{"compound": "wurtzite cadmium selenide (CdSe)", "method": "PBEsol", "lowest optical-branch frequency at the BZ center (negative for an imaginary mode) [cm^-1]": 29.81, "coefficient of linear expansion at room temperature averaged over the three principal axes [×10⁻⁶ K⁻¹]": 3.406, "basal-plane linear expansion coefficient α⊥ at room temperature [×10⁻⁶ K⁻¹]": 3.854, "Grüneisen parameter at room temperature": 0.377, "Cp (300 K) [J/(mol K)]": 48.18, "entropy at 298.15 K [J/(mol K)]": 86.56, "measured": "linear thermal expansion coefficient 3.8 10⁻⁶/K (300 K), linear thermal expansion coefficient 4.13 10⁻⁶/K (in the basal plane, 300 K, handbook value), heat capacity 49.43 J/(mol K) (wurtzite (α), 298.15 K), standard entropy 83.3 J/(mol K) (hexagonal, 298 K)"}